Calculated properties

1. CrTi2O5 (chromium titanium oxide) [P-1]: r2SCAN+U theoretical electronic band gap 0.85 eV
2. PbO (lead oxide) [P6_3mc]: r²SCAN theoretical electronic band gap 1.82 eV [observed: PbO (P4/nmm): band gap = 1.94 eV (an indirect gap, at 300 K, by optical absorption, on a single crystal)]